DFT results

LDA gives the (001) surface of YIrGa in Pnma (15.4 Å film) a N(E) within ~0.2 eV of E<sub>F</sub> of 0.655 states/eV per atom.
r²SCAN gives the Pt-Pd-Cd-In compound PtPdCdIn in Pmmm, No. 47 a N(E) within ~0.2 eV of E<sub>F</sub> of 0.370 states/eV per atom.
r²SCAN predicts that V6W in R-3 (on the lattice of Ta6W) has a N(E) within ~0.2 eV of E<sub>F</sub> of 1.979 states/eV per atom.
optPBE-vdW predicts that the tantalum molybdenum vanadium carbide Ta<sub>2</sub>MoVC<sub>4</sub> in Pmm2, No. 25 has a N(E) within ~0.2 eV of E<sub>F</sub> of 0.814 states/eV per atom.
AM05 predicts that the Pt-In compound Pt<sub>7</sub>In<sub>3</sub> in C2/m, No. 12 (uniaxial strain ∥ [010]: -0.8%) has a N(E) within ~0.2 eV of E<sub>F</sub> of 0.549 states/eV per atom.
LDA predicts that PtNi in Pmmn has a N(E) within ~0.2 eV of E<sub>F</sub> of 1.692 states/eV per atom, a spin polarisation near the Fermi level of -40.12 % and a largest single-site spin moment (m<sub>max</sub>) of 0.634 μ_B. In the lab, Ni0.5Pt0.5 (alloy, Fm-3m) shows an ordered moment of 0.28 μB (for Ni, magnetic diffuse neutron scattering).
GGA-PBEsol gives vanadium digermanide in P6<sub>2</sub>22, No. 180 (+2.4% isotropic strain within the (11-20) plane) a N(E) within ~0.2 eV of E<sub>F</sub> of 0.675 states/eV per atom, a total energy per atom referenced to zero strain of 17.41 meV atom⁻¹ and a direction-averaged in-plane stress σ<sub>ip</sub> (positive for tension) of 7.737 GPa.
r²SCAN predicts that InGa<sub>2</sub>BSb<sub>4</sub> in Pm, No. 6 (+1% isotropic strain within the (001) plane) (remark: doubtful: the average over energy may be far from the value at the Fermi level itself, and can even change the other way) has a N(E) within ~0.2 eV of E<sub>F</sub> of 0.044 states/eV per atom.
MS0 gives the Ta-Nb-Zn compound TaNbZn<sub>2</sub> in P4/mmm, No. 123 a N(E) within ~0.2 eV of E<sub>F</sub> of 0.413 states/eV per atom.
OFR2 predicts that HfTa2VC3 in R3m has a N(E) within ~0.2 eV of E<sub>F</sub> of 0.736 states/eV per atom.
r²SCAN predicts that LuAuGe in P63mc (-2% uniaxial strain along [1-100]) (remark: doubtful: the average over energy may be far from the value at the Fermi level itself, and can even change the other way) has a N(E) within ~0.2 eV of E<sub>F</sub> of 0.162 states/eV per atom.
r²SCAN gives the Ti-Rh-Cu-Ga compound TiRhCuGa in F-43m, No. 216 (-1.2% isotropic strain within the (111) plane) a N(E) within ~0.2 eV of E<sub>F</sub> of 0.746 states/eV per atom, a Fermi-surface average of v<sub>F</sub> of 3.038 10⁵ m/s, a total energy per atom referenced to zero strain of 3.926 meV atom⁻¹ and a direction-averaged in-plane stress σ<sub>ip</sub> (positive for tension) of -3.757 GPa.
r²SCAN gives the Au-Cu-In compound AuCu<sub>2</sub>In in Pmmm, No. 47 (at the lattice parameters of AuAg<sub>2</sub>In) a N(E) within ~0.2 eV of E<sub>F</sub> of 0.305 states/eV per atom, a Fermi-surface average of v<sub>F</sub> of 11.51 10⁵ m/s, a Drude plasma energy ħω_p averaged over directions of 8.217 eV and an orientation-averaged ρλ product of 9.167 10⁻¹⁶ Ω m².
WC predicts that Pb2CSn in Ama2 (+1.5% biaxial strain in the (001) plane, other dimensions held) has a N(E) within ~0.2 eV of E<sub>F</sub> of 0.333 states/eV per atom.
r²SCAN+SOC gives the Ti-V-Mo-Ga compound TiVMoGa<sub>4</sub> in I-4m2, No. 119 a N(E) within ~0.2 eV of E<sub>F</sub> of 0.602 states/eV per atom.
HSE predicts that the Sr-Mg-Zn-Ga compound SrMgZn<sub>2</sub>Ga<sub>2</sub> in P-3m1, No. 164 has a N(E) within ~0.2 eV of E<sub>F</sub> of 0.314 states/eV per atom.
r²SCAN predicts that the (110) facet of Nb-Ni-Cu-Al compound NbNiCuAl in F-43m, No. 216 (d<sub>slab</sub> = 8.5 Å) has a N(E) within ~0.2 eV of E<sub>F</sub> of 0.502 states/eV per atom.
r²SCAN+rVV10 predicts that OsTlOCl<sub>4</sub> in C2/m, No. 12 has a N(E) within ~0.2 eV of E<sub>F</sub> of 0.406 states/eV per atom.
HSE gives the Ir-Pd-Ga compound Ir<sub>2</sub>PdGa<sub>3</sub> in P4/mmm, No. 123 a N(E) within ~0.2 eV of E<sub>F</sub> of 0.200 states/eV per atom, a Voigt–Reuss–Hill shear modulus of 71.40 GPa, an E<sub>VRH</sub> of 192.0 GPa, a single-crystal elastic constant C11 of 370.5 GPa, a single-crystal elastic constant C12 of 99.24 GPa and a single-crystal elastic constant C13 of 170.0 GPa.
GGA-PBEsol predicts that Ni5Sb in Cmmm has a N(E) within ~0.2 eV of E<sub>F</sub> of 1.245 states/eV per atom, a Voigt–Reuss–Hill shear modulus of 76.01 GPa, an E<sub>VRH</sub> of 203.0 GPa, a Poisson's ratio from the Hill-averaged bulk and shear moduli of 0.335, a polycrystalline longitudinal sound velocity of 5.592 km/s and a transverse acoustic velocity v<sub>T</sub> in polycrystalline form of 2.784 km/s.
PBEsol+U predicts that the lanthanum rhodium platinum boride LaRh<sub>2</sub>PtB in P4/mmm, No. 123 (at the lattice parameters of YRh<sub>2</sub>PtB) has a N(E) within ~0.2 eV of E<sub>F</sub> of 0.163 states/eV per atom.
r²SCAN gives Fe8N in I4/mmm a N(E) within ~0.2 eV of E<sub>F</sub> of 0.407 states/eV per atom, a spin polarisation near the Fermi level of -35.59 % and a largest single-site spin moment (m<sub>max</sub>) of 3.003 μ_B. In the lab, it shows an ordered moment of 2.8 μB (α'', powder, for Fe, 298 K, average over Fe sites, approximate, neutron diffraction).
HSE gives the (0001) facet of W-Cu-Al compound WCuAl in P3<sub>1</sub>12, No. 151 (d<sub>slab</sub> = 8.5 Å) a N(E) within ~0.2 eV of E<sub>F</sub> of 0.455 states/eV per atom.
WC gives the Cs-K-In-Pb compound CsKIn<sub>2</sub>Pb<sub>2</sub> in P4mm, No. 99 (remark: doubtful) a N(E) within ~0.2 eV of E<sub>F</sub> of 0.167 states/eV per atom.